DFT results

RPBE run on intermetallic Mg3PtAg2 [P-3m1], compare: mixture finished: RPBE equilibrium volume = 18.19 Å^3/atom, RPBE formation energy = -0.449 eV/atom
RPBE run on palmierite-type Ba3Nb2O8 [R-3m], compare: mixture finished: RPBE equilibrium volume = 18.71 Å^3/atom, RPBE formation energy = -2.794 eV/atom; vs measured: volume = 17.29 Å³/atom (diffraction)